Simulation summary

With DFT (r2SCAN), we obtain for tetragonal Au₄LuSr (space group P4/mmm) a density of 13.35 g/cm³, an energy above competing phases of 124 meV/atom, a cohesive energy of 4.03 eV/atom and a states at Fermi level of 0.41 per eV per atom. In experiments on SiC (P63mc), the volume is 10.36 Å³/atom (6-layer polytype, diffraction). With Tersoff (force field), we obtain for 6H-silicon carbide (space group P6₃mc) (initialized in form 2 of P63mc) a volume of 9.8 Å³ per atom. Calculations on interstitial H in Ag3RhCl6 (space group R3) with r2SCAN, against HSE06's band edges yield a defect's donor level, below the conduction-band bottom of 1.18 eV, an interstitial hydrogen's acceptor level above the valence-band top of 1.72 eV and a defect's deepest level, from the nearer band edge of 1.18 eV. With DFT (PBEsol), we obtain for TiVSi4 (space group Amm2) a formation energy of -0.51 eV per atom. Measurements on PdBr2 (C2/c) find a volume of 27.39 Å³/atom (diffraction). With r2SCAN+rVV10, we obtain for monoclinic palladium(II) bromide (space group C2/m) a volume of 26.8 Å³ per atom. With DFT (PBE), we obtain for rhombohedral RuNiF₆ (space group R3̄) a volume of 12.9 Å³ per atom. When unstrained Cd2CaP2 (P-3m1) is measured, the band gap is 1.58 eV (powder, photoluminescence). With DFT (LDA), we obtain for trigonal Cd₂CaP₂ (space group P3̄m1) (under biaxial strain of +1.2% in the (0001) plane) a calculated band gap of 0.83 eV. Calculations on trigonal ordered HfSe₁.₅S₀.₅ (space group P3̄m1) with r2SCAN+rVV10 yield a formation energy of -1.61 eV per atom. Calculations on monoclinic HfLuRbO₄ (space group C2/m) with DFT (r2SCAN) yield a density of 7.47 g/cm³, an energy above competing phases of 6 meV/atom and a cohesive energy of 6.61 eV/atom. Calculations on trigonal AcLaCs₂O₄ (space group P3̄m1) with hybrid DFT (HSE06) yield a volume of 21.9 Å³ per atom. With DFT (r2SCAN), we obtain for Ba4Mn3NbO12 (space group R-3m) a density of 6.24 g/cm³ and a cohesive energy of 5.69 eV/atom. Calculations on orthorhombic MnSrF₅ (space group Immm) with r2SCAN+U yield a calculated band gap of 1.95 eV. With DFT (PBEsol), we obtain for NbRuPtCu (space group P4mm) a lowest optical phonon at the zone centre (negative if imaginary) of 128.6 cm⁻¹. Measurements on ZrB2 (P6/mmm) find a resistivity of 10 μΩ cm (AlB2-type hexagonal, ceramic, 300 K, four-probe ac resistivity). With DFT (r2SCAN), we obtain for AlB2-type ZrB2 (space group P6/mmm) a resistivity at 300 K of 5.2 μΩ cm. With r2SCAN+rVV10, we obtain for orthorhombic ordered Cs₀.₅Rb₁.₅Se (space group Pmc2₁) a volume of 38.9 Å³ per atom. With LAK, we obtain for gamma-MoC (space group P-6m2) a density of states within about 0.2 eV of the Fermi level of 0.193 states/eV per atom and a mean Fermi velocity of 5.569 10⁵ m/s. Calculations on hcp Y (space group P63/mmc) with AM05 (remark: doubtful) yield a mean Fermi velocity of 2.662 10⁵ m/s. With DFT (r2SCAN), we obtain for tetragonal Cu₂Nb₃Ti (space group P4mm) a calculated band gap of 0.00 eV. Calculations on monoclinic Cu₃Cs₄F₁₀ (space group C2) with DFT (r2SCAN) yield a density of 4.86 g/cm³, an energy above competing phases of 3 meV/atom and a cohesive energy of 3.79 eV/atom. With DFT (r2SCAN), we obtain for rock-salt TaC (space group Fm-3m) (remark: doubtful) a density of states within about 0.4 eV of the Fermi level of 0.301 states/eV per atom. With hybrid DFT (HSE06), we obtain for tetragonal SnMn₄Se₂ (space group I4/mmm) a calculated least direct gap of 1.26 eV. Calculations on trigonal ZnCdBaP₂ (space group P3m1) with r2SCAN+rVV10 yield a density of 5.28 g/cm³ and a cohesive energy of 3.21 eV/atom. Calculations on monoclinic CrBa₂O₄F₂ (space group C2) with hybrid DFT (HSE06) yield a calculated least direct gap of 4.51 eV. Measurements on Li3P (P63/mmc) find a volume of 14.63 Å³/atom (167 K, diffraction). Calculations on Na3As-type lithium phosphide with PET-OMAD-S (machine-learned potential) yield a volume of 14.3 Å³ per atom. With DFT (r2SCAN), we obtain for Li5NCl2 (space group P-6m2) a density of 1.78 g/cm³ and an energy above competing phases of 34 meV/atom. Calculations on ε-tantalum nitride (space group P6̄2m) (pressure: 6 GPa) with DFT (r2SCAN) yield a density of states within about 0.2 eV of the Fermi level of 0.083 states/eV per atom, a Drude plasma energy (mean over directions) of 3.284 eV, a Drude plasma energy (in the basal plane) of 3.299 eV, a Drude plasma energy (along c) of 3.253 eV, a resistivity times mean free path, ρλ (mean over directions) of 35.88 10⁻¹⁶ Ω m² and a resistivity times mean free path, ρλ (in the basal plane) of 34.53 10⁻¹⁶ Ω m². Calculations on tetragonal KRbO (space group P4/nmm) with QSGW yield a least direct gap by QSGW of 5.64 eV. Calculations on Cs2KYBr6 (space group P42/m) with r2SCAN+rVV10 yield a density of 4.06 g/cm³ and a cohesive energy of 3.70 eV/atom. With DFT (PBEsol), we obtain for ZrWAlC (space group P63mc) a calculated band gap of 0.00 eV. With DFT (r2SCAN), we obtain for Cs4Rb2Np2O9 (space group R-3m) a calculated least direct gap of 1.83 eV. In experiments on HgTe (F-43m), a = 6.453 Å. With DFT (PBEsol), we obtain for cubic mercury telluride (space group F4̄3m) a lattice constant a of 6.518 Å. Calculations on tetragonal Pd₇HoGe₂ (space group I4/mmm) with a learned potential, quasi-harmonic to first order, on a structure that the potential relaxed and DFT didn't yield a mean linear thermal expansion at 300 K by a learned potential of 10.5 10⁻⁶/K, a mean linear thermal expansion from 300 to 1000 K by a learned potential of 10.9 10⁻⁶/K, a mean Grüneisen parameter at 300 K by a learned potential of 2.00, a thermal pressure coefficient at 300 K by a learned potential of 4.84 MPa/K, a thermal expansion along a at 300 K by a learned potential of 10.1 10⁻⁶/K and a thermal expansion along b at 300 K by a learned potential of 10.1 10⁻⁶/K.